{"compound": "Li4SeO5", "space_group": "C2/c", "system": "at 600 K", "method": "r2SCAN meta-GGA", "median mean free path of heat-carrying phonons [nm]": 17, "median group velocity v_g of the heat carriers [km s⁻¹]": 3.8, "median lifetime of heat-carrying phonons [ps]": 4.0}
{"compound": "Ba3Bi5", "space_group": "Fdd2", "method": "r²SCAN+rVV10", "average Bader volume of Ba [Å³]": 30.6, "average Bader volume of Bi [Å³]": 43.5}
{"compound": "C20H16N6O8S2", "space_group": "P-1", "method": "r²SCAN+rVV10", "electron mass 9° off the [111] direction [m₀]": 18, "electron mass 24° off the [1−10] direction [m₀]": 36}
{"compound": "SmPdAs", "space_group": "P63mc", "method": "r2SCAN meta-GGA", "real part of the dielectric function at 633 nm": 6.4, "ε_2 at 633 nm": 21}
{"compound": "FeSi(110) covered by CdTe(110)", "method": "r²SCAN+rVV10", "work per unit area to separate the interface into two free surfaces [J m⁻²]": 1.54, "shortest nearest-neighbour distance across the interface [Å]": 2.61, "interface dipole [eV]": -1.21}
{"compound": "ordered W1.5Mo1.5B2", "space_group": "Amm2", "method": "r2SCAN meta-GGA", "perceptual lightness L*": 82, "CIELAB a*": 1, "yellowness (b*)": 10, "chroma C*": 10}
{"compound": "Na2MnTe3", "space_group": "C2/m", "method": "r²SCAN+rVV10", "free-carrier plasma frequency [eV]": 0.99, "rms Fermi velocity ⟨v_F²⟩^(1/2) [×10⁵ m/s]": 2.23, "resistivity–mean free path product (ρλ) [×10⁻¹⁶ Ω m²]": 117, "minimum plasma frequency [eV]": 0.77, "plasma frequency along the direction where it is highest [eV]": 1.13, "resistivity scaling figure of merit ρλ for the best axis [×10⁻¹⁶ Ω m²]": 92.9}
{"compound": "LaSnO", "space_group": "P4/nmm", "method": "r²SCAN, for the best-conducting or the mean polarisation", "photon energy for an interband contribution of 1 to the imaginary permittivity (light polarized along the best-conducting direction or polarization-averaged) [eV]": 0.32}
{"compound": "SrHOF", "space_group": "P63mc", "method": "HSE06 hybrid DFT", "atomic volume [Å^3/atom]": 13.7}
{"compound": "Ir3Ga5", "space_group": "P-4n2", "method": "r2SCAN meta-GGA", "atomic volume [Å^3/atom]": 15.1, "experiment": "volume 15.05 Å³/atom (diffraction)"}
{"compound": "PtSi on BeTe(110)", "method": "r²SCAN with HSE06 band edges", "remark": "this method failed a lab check: a barrier's change between two contacts on one III–V crystal; this method failed a lab check: a barrier's change between two nitrides or other such compounds on Si or Ge", "electron Schottky barrier [eV]": 1.72, "hole Schottky barrier [eV]": 0.68}
{"compound": "Zr2Ir3Si5", "space_group": "Ibam", "method": "r2SCAN meta-GGA", "average interband contribution to Im(ε) in the 800–2500 nm range": 20}